Computed values

Crystal; Symmetry; System; expt.; Theory; Remark; Result
tetragonal Hg₂GeTe₄; I-4, tetragonal; -; -; r²SCAN+rVV10; -; "pressure derivative of the band gap 4.3 meV/GPa; theoretical volume deformation potential of the band gap aV -0.14 eV; theoretical volume deformation potential of the minimum direct band gap -0.14 eV; B 32.7 GPa"
BiInTeS2; P21/m; S on Te's site; -; r²SCAN+rVV10 with HSE06 band edges; further charges may be stable; "transition level ε(2+/0) measured from the VBM 0.39 eV; transition level ε(2+/0) measured down from the CBM 1.22 eV"
monoclinic WV₂O₈; Cm, monoclinic; neutral W-site vacancy, W-rich; -; DFT-r2SCAN; -; formation energy of the unrelaxed defect 18.69 eV
monoclinic In₂ZnBa₈; C2/m, monoclinic; -; -; DFT-r2SCAN; -; maximum spin moment within an atomic sphere 0.21 Bohr magnetons
Li2La2Ti3O10; I4/mmm; -; -; DFT-r2SCAN; -; "per-atom electron population of the occupied O(2p) states 4.9; occupied O 2p band center relative to the valence band maximum -2.09 eV"
orthorhombic-I ZrO₂; Pbca, orthorhombic; substitutional Sc on the Zr site; -; r²SCAN with HSE06 band edges; -; "transition level ε(1+/1-) measured from the VBM 1.01 eV; transition level ε(1+/1-) measured down from the CBM 4.37 eV"
monoclinic Cd₂AgTlCl₈; P2/m, monoclinic; -; -; r²SCAN+rVV10; -; "E_above_hull 26 meV per atom; cohesive energy Ec 2.67 eV atom⁻¹; mass density 4.57 g/cm³; DFT+SOC formation energy -1.105 eV atom⁻¹"
cubic RuAlBa₂O₆; Fm-3m, cubic; -; -; DFT-r2SCAN; -; asymptotic Curie temperature -302 K
Ca2LaRhO6; P21/c; -; -; DFT-r2SCAN; -; "elastic modulus c11 196 GPa; elastic modulus c12 115 GPa; elastic modulus c13 83.2 GPa; elastic modulus c22 213 GPa; elastic modulus c23 63.8 GPa; elastic modulus c33 193 GPa"
MgCu2-type Pd₂Ba (3 3 1) surface; -; -; -; DFT-r2SCAN; -; WF 2.65 eV
tetragonal Cu₄W; I4/mmm, tetragonal; -; -; MACE-MPA-0 (machine-learned potential); -; lowest ω_opt(Γ) (< 0 if imaginary) 82.04 cm^-1
triclinic C₉H₁₀N₄O; P-1, triclinic; -; -; r²SCAN+rVV10; -; "E_above_hull 208 meV per atom; cohesive energy Ec 4.89 eV atom⁻¹; mass density 1.41 g/cm³"
CrVS3; P21/m; -; -; DFT-r2SCAN; -; elastic modulus c46 14.7 GPa
monoclinic NiYF₅; C2/c, monoclinic; -; -; DFT-HSE06; -; theoretical minimum vertical gap between the valence and conduction bands 6.41 eV
hexagonal Tl₂Pd₃Sr; P6/mmm, hexagonal; -; -; r²SCAN, intrinsic part, bands filled at 300 K; -; "SHC for spin along the spin-current direction (r2SCAN) 267 ħ/e S/cm; spin Hall conductivity σSH from the r2SCAN meta-GGA 378 ħ/e S/cm"
cubic InPdPtSc; F-43m, cubic; -; -; MACE-MPA-0 (machine-learned potential); without LO-TO splitting; top zone-centre optical mode 186 cm^-1
La₀.₂Al₀.₂O₀.₆ glass; -; O-site vacancy, mean over sites; -; DFT-HSE06; "this method missed its lab check; a learned potential made the glass; only 3 of 6 sites gave a value"; "vertical defect level above Ev, charge state -2 to -1 4.00 eV; energy separation from the vertical -2 → -1 level up to the conduction band edge 1.20 eV"
monoclinic Ca₄PrO₁₀B₃; Cm, monoclinic; -; volume = 13.05 Å³/atom (296 K, diffraction); DFT-r2SCAN; -; V/N 12.8 Å³ per atom
rhombohedral Rh₈La₃Sr; R3m, rhombohedral; neutral Rh-site vacancy (site 1 of 4), 36-atom cell, from the pure elements; -; DFT-r2SCAN; -; ΔEf 1.74 eV
rhombohedral Zn₁₂Cu₅La₂; R-3m, rhombohedral; -; -; DFT-r2SCAN; -; "perceptual lightness L* 83; CIE 1976 a* coordinate -1; CIELAB b* (+ yellow, − blue) 0.00; chroma C* 2"
hexagonal Ga₅Ba₅As; P-6m2, hexagonal; -; -; DFT-r2SCAN; -; "⟨q_Bader⟩(Ba) 1.09 e; ⟨q_Bader⟩(Ga) -0.70 e; ⟨q_Bader⟩(As) -1.93 e"
monoclinic Ti₂HfO₆; C2/m, monoclinic; -; -; DFT-r2SCAN; -; elastic modulus c46 19.4 GPa
tetragonal AlPd₂MgSr; I-4m2, tetragonal; -; -; DFT-r2SCAN; -; "Al-site Vzz -0.14 ×10²¹ V/m²; (Vxx − Vyy)/Vzz at the Al site 0.00; magnitude of CQ(Al) 0.504 MHz; frequency of the uppermost Al NQR line 0.151 MHz"
tetragonal TiCu₂Rb₂S₄; P4₂/mcm, tetragonal; -; volume = 22.95 Å³/atom (153 K, diffraction); r²SCAN+D3; -; V/N 22.4 Å³ per atom
pyrite-type GeN₂; -; -; bulk modulus = 284 GPa; DFT-r2SCAN; -; bulk elastic modulus 273 GPa
tetragonal Mn₂SmGe₂; I4/mmm, tetragonal; -; -; DFT-r2SCAN; -; V/N 18.6 Å³ per atom
ThSe(100) contact on Ba₂SnO₄(001); -; -; -; r²SCAN+rVV10 with HSE06 band edges; this method failed a lab check: a barrier's change between two metals on one substrate; "Schottky barrier to the conduction band 0.10 eV; Schottky barrier to the valence band 4.32 eV"
orthorhombic Ga₉Pt₂Dy₃; Immm, orthorhombic; -; -; DFT-r2SCAN; -; "perceptual lightness L* 80; CIE 1976 a* coordinate 1; CIELAB b* (+ yellow, − blue) 0.00; chroma C* 1"
cubic Fe₄ZrHf; F-43m, cubic; double counting: fixed, bands: pbesol, kelvin: 600; -; PBEsol+DMFT at 600 K with a fixed double counting; -; magnetic-ion PDOS normalized to the total DOS at the poorer DMFT gap edge (0 when the gap is absent or determined by a wide band) 0.00 %
tetragonal RhMn₃La₂P₄; P-4m2, tetragonal; neutral P-site vacancy (next to 4 Mn), 30-atom cell; -; HISS; -; "DOS within ~0.4 eV of EF 0.308 states/eV per atom; spin polarization near EF -4.61 %; total magnetic moment per cell 38.3 Bohr magnetons; largest on-site spin moment 4.173 Bohr magnetons"
SrPd4Sn12; Im-3; -; -; DFT-r2SCAN; -; "bare plasma frequency ωpl 3.17 eV; root-mean-square Fermi velocity 4.64 ×10⁵ m/s; figure of merit ρ0λ 25.1 ×10⁻¹⁶ Ω m²"
triclinic CrPSe₃; P-1, triclinic; -; -; r²SCAN+rVV10; -; formation enthalpy -0.45 eV atom⁻¹